Formula, Space group, System, Theory, Remark, Result, measured
InCu2DyO4, No. 164, -, r2SCAN, 4f levels left out, calculated minimum direct band gap 1.28 eV, -
Rh3Se4, C2/m, -, r2SCAN, -, 4d-projected electron count per Rh site in the occupied bands 8.1; band center ε_4d − E_F of occupied Rh states -2.75 eV; 4p-projected electron count per Se site in the occupied bands 4.3; band center ε_4p − E_F of occupied Se states -4.28 eV, -
PtZnTeO6, No. 163, p-type conduction, HSE06 with spin–orbit coupling, -, maximum PF/τ at room temperature 21 ×10¹⁰ W/(m K² s); maximum PF/τ at 600 K 25 ×10¹⁰ W/(m K² s); maximum PF/τ at 900 K 23 ×10¹⁰ W/(m K² s), -
indium oxyfluoride, No. 70, -, GW (G0W0 from r²SCAN), -, calculated band-gap energy 3.73 eV, -
Sr3GeO5, No. 108, -, r2SCAN, signs depend on the cell's orientation, electro-optic coefficient r13 4.10 pm/V; electro-optic coefficient r33 -2.04 pm/V; electro-optic coefficient r51 1.14 pm/V, -
LaAuTe, P4/nmm, -, HSE06, -, wavenumber of the lowest-lying optical phonon at the Brillouin zone centre (negative if imaginary) 31.82 cm-1, -
NiLaN, No. 131, -, r2SCAN, -, real part ε_1 of the complex permittivity for 633 nm light 4.3; imaginary part of the relative permittivity at 633 nm 15, -
P42/mnm MoO2(100) on P63mc ZnS(10-10) [4H polytype], -, -, r²SCAN+rVV10, this method failed a lab check: work of separation, ideal work of separation (W_sep) 0.49 J/m^2, -
CoGeF6, R-3, -, r²SCAN+U, -, hole effective mass in the ab plane 28 m₀, -
chalcopyrite silver gallium sulfide, -, -, r2SCAN, -, lattice constant a 5.756 Å; cell length c 10.39 Å; density ρ 4.663 g/cm3; mean distance to the closest neighbouring atom 2.354 Å, "a = 5.757, c = 10.304 Å (X-ray diffraction), density = 4.72 g/cm³ (chalcopyrite, X-ray)"
Au3Na2CsSb2, No. 166, -, r²SCAN+rVV10, -, absolute value of the nuclear quadrupole coupling constant of sodium 1.76 MHz; position of the highest-frequency peak in the sodium NQR spectrum 0.881 MHz; electric field gradient (EFG) V_zz at antimony nuclei 5.39 ×10²¹ V/m²; EFG asymmetry (Sb) 0.00; absolute value of the nuclear quadrupole coupling constant of antimony 70.8 MHz; position of the highest-frequency peak in the antimony NQR spectrum 21.2 MHz, -
Ca3Ag3In, C2/m, -, r2SCAN, -, formation energy -0.33 eV atom⁻¹, -
NbYSrBaO6, No. 16, -, r2SCAN, -, electric field gradient (EFG) V_zz at yttrium nuclei -0.52 ×10²¹ V/m²; EFG asymmetry (Y) 0.93; electric field gradient (EFG) V_zz at niobium nuclei 0.65 ×10²¹ V/m²; EFG asymmetry (Nb) 0.94; absolute value of the nuclear quadrupole coupling constant of niobium 4.99 MHz; position of the highest-frequency peak in the niobium NQR spectrum 0.770 MHz, -
Ta6CN2, No. 162, (20-21) surface plane, r2SCAN, -, vacuum work function 3.55 eV, -
Ta3N5, Cmcm, "F on N's site, site 8f at 0 0.05 0.12", HSE06, further charges may be stable, (+/2+) thermodynamic transition level above the valence band edge 2.22 eV; (+/2+) thermodynamic transition level below the conduction band edge 0.01 eV; (0/+) thermodynamic transition level above the valence band edge 2.24 eV; (0/+) thermodynamic transition level below the conduction band edge 0.00 eV, -
SnPb3Te4, No. 123, electrons as charge carriers, r²SCAN with spin–orbit coupling, "The undoped crystal's own electrons and holes change the coefficient by 10 μV/K or more up to 10¹⁹ per cm³ at 300 K, up to 10¹⁹ at 600 K and up to 10²⁰ at 900 K, and the second set's often at heavier doping and lower temperature too. Those values hang on the gap, and on giving electrons and holes the same relaxation time. r2SCAN usually makes a gap too narrow. HSE06 gives these bands a gap of 0.06 eV", absolute Seebeck coefficient S(T = 600 K) at doping level N = 1e+18 cm⁻³ -20 uV/K; absolute Seebeck coefficient S(T = 600 K) at doping level N = 1e+19 cm⁻³ -82 uV/K; absolute Seebeck coefficient S(T = 600 K) at doping level N = 1e+20 cm⁻³ -102 uV/K, -
CuLi2As, No. 194, -, r²SCAN with spin–orbit coupling, "The undoped crystal's own electrons and holes change the coefficient by 10 μV/K or more up to 10²¹ per cm³ at 300 K, up to 10²¹ at 600 K and up to 10²¹ at 900 K, and the second set's often at heavier doping and lower temperature too. Those values hang on the overlap, and on giving electrons and holes the same relaxation time. r2SCAN can close a real gap. HSE06 gives these bands no gap", undoped conductivity σ divided by scattering time τ at room temperature 89 ×10¹⁸ per Ω m s; undoped conductivity σ divided by scattering time τ at 600 K 90 ×10¹⁸ per Ω m s; undoped conductivity σ divided by scattering time τ at 900 K 93 ×10¹⁸ per Ω m s, -
GaRu3Sc4, No. 166, -, r2SCAN, -, "minimum over directions of the phonon-limited resistivity ρ at room temperature (r2SCAN, with SOC correction if any) 19.05 uOhm cm", -
single-layer GeSe/Nb2CS2 interface, -, -, r²SCAN+rVV10, -, unrelaxed work of separation W_sep 0.399 J/m^2; monolayer–substrate separation 3.10 Å; WF of the contact 5.80 eV; change in E_vac after adding the 2D layer -0.663 eV, -
Ag2SrBr4, No. 12, -, r²SCAN+rVV10, -, formation energy relative to the convex hull 64 meV per atom; energy of cohesion 3.25 eV atom⁻¹; density ρ 4.78 g/cm3, -
yavapaiite-type BaGeP2O8, -, Al-on-Ge substitution (Al_Ge), r²SCAN with HSE06 band edges, further charges may be stable, "ZPL position for electron capture by a center of charge 0 4.90 eV; lattice reorganization energy λ (e⁻ capture, initial q = 0) 1.64 eV; average phonon energy for electron capture in charge state 0 90 meV; lower bound on the Huang–Rhys factor S for electron capture in charge state 0 18.1; classical barrier height E_b for radiationless electron capture at defect charge 0 1.62 eV; luminescence band maximum for radiative capture of an electron by the defect with charge 0 3.26 eV", -
"SrZrO3–CaZrO3 heterointerface, coherently strained to (001)-oriented LaInO3", -, -, a dielectric-dependent hybrid with spin–orbit coupling, -, VBO (first layer relative to the second layer) -0.106 eV; calculated band gap E_g of the first layer 5.917 eV; calculated band gap E_g of the second layer 5.945 eV, -
AgY2F7, No. 166, electrons as charge carriers, r²SCAN with spin–orbit coupling, -, absolute Seebeck coefficient S(T = 600 K) at doping level N = 1e+18 cm⁻³ -572 uV/K; absolute Seebeck coefficient S(T = 600 K) at doping level N = 1e+19 cm⁻³ -375 uV/K; absolute Seebeck coefficient S(T = 600 K) at doping level N = 1e+20 cm⁻³ -185 uV/K; absolute Seebeck coefficient S(T = 600 K) at doping level N = 1e+21 cm⁻³ -38 uV/K, -
cubic yttrium oxide, No. 206, Ca-on-Y substitution paired with a Zr-on-Y substitution (Ca_Y–Zr_Y), HSE06, -, total magnetization for charge state q = +1 1 μB; total magnetization for charge state q = 0 0 μB; total magnetization for charge state q = -1 1 μB; total magnetization for charge state q = -2 0 μB, -
YbLiCs2At6, No. 225, -, HSE06, -, calculated minimum direct band gap 0.48 eV, -
Au6YSi2, No. 123, -, r2SCAN, -, shortest Si–Si bond length 2.30 Å; Au–Si nearest-neighbor distance 2.47 Å; shortest Au–Au bond length 2.95 Å; Y–Au nearest-neighbor distance 3.20 Å, -
NbHfSr2S6, No. 123, -, HSE06, -, calculated band-gap energy 0.00 eV, -
Ga4CuCoSc2, No. 38, -, r2SCAN, -, Sc-3d N(E_F) per eV per Sc atom 0.58; Co-3d N(E_F) per eV per Co atom 0.79; Cu-3d N(E_F) per eV per Cu atom 0.070; Ga-4s N(E_F) per eV per Ga atom 0.019; Ga-4p N(E_F) per eV per Ga atom 0.21, -
Ca8Zn2In, Imm2, -, r2SCAN, -, plasma energy ħω_p 1.78 eV; RMS Fermi velocity 2.55 ×10⁵ m/s; interconnect figure of merit ρλ 44.8 ×10⁻¹⁶ Ω m²; smallest principal plasma frequency 1.70 eV; max. plasma freq. 1.86 eV; ρ × λ (best axis) 41.6 ×10⁻¹⁶ Ω m², -
TiYO3F, No. 12, at 600 K, r2SCAN, -, grain-interior phonon thermal conductivity parallel to a at 100 nm grain size 1.9 W m-1 K-1; lattice thermal conductivity along the b axis within a single 100 nm grain 3.0 W m-1 K-1; grain-interior phonon thermal conductivity parallel to c at 100 nm grain size 1.5 W m-1 K-1, -
Bi4Zn2Cu2Ca3, No. 164, -, r²SCAN+rVV10, -, Cu–Bi nearest-neighbor distance 2.63 Å; Zn–Bi nearest-neighbor distance 2.77 Å; Ca–Bi nearest-neighbor distance 3.23 Å, -
MgAlO5P, No. 14, "(1 0 0) surface plane, terminated by Mg over O", r2SCAN, -, E_surf 1.27 J/m^2, -